[r2SCAN meta-GGA] LiScC (F-43m, No. 216): mean atomic volume = 12 Å3/atom
[r2SCAN meta-GGA] Ba4RhRe2O12 (R3m, No. 160): mean atomic volume = 14 Å3/atom
[r2SCAN+rVV10] C6H20Br2N2O2 (P-1): mean atomic volume = 9 Å3/atom [measured: volume 9.42 Å³/atom (293 K, diffraction)]
[r2SCAN meta-GGA] CsAlSeS (Ama2), -0.5% uniaxial strain along [001]: mean atomic volume = 36 Å3/atom
[r2SCAN meta-GGA] Y3PdSn2 (Pnma, No. 62): mean atomic volume = 26 Å3/atom
[r2SCAN+rVV10] Cd0.625Fe0.375Se (P6_3mc, No. 186), chemically disordered alloy: mean atomic volume = 26 Å3/atom
[HSE06 hybrid DFT] TaSbO4 (Cc, No. 9): mean atomic volume = 14 Å3/atom [measured: TaSbO4 (Pnna): volume 13.37 Å³/atom (diffraction)]
[vdW-DF-cx] Hf3GaN2 (Immm, No. 71): mean atomic volume = 14 Å3/atom
[r2SCAN meta-GGA] Rh4AsP (R-3m, No. 166): mean atomic volume = 15 Å3/atom
[DFT (PBEsol)] Nb3Al2C (P4_132, No. 213): mean atomic volume = 15 Å3/atom
[DFT (PBEsol)] Ru3RhCo6 (P3m1), +4.5% uniaxial strain along [1-100]: mean atomic volume = 12 Å3/atom
[r2SCAN meta-GGA] TiCo7 (P-6m2), +0.75% biaxial strain in the (0001) plane (remark: doubtful): mean atomic volume = 11 Å3/atom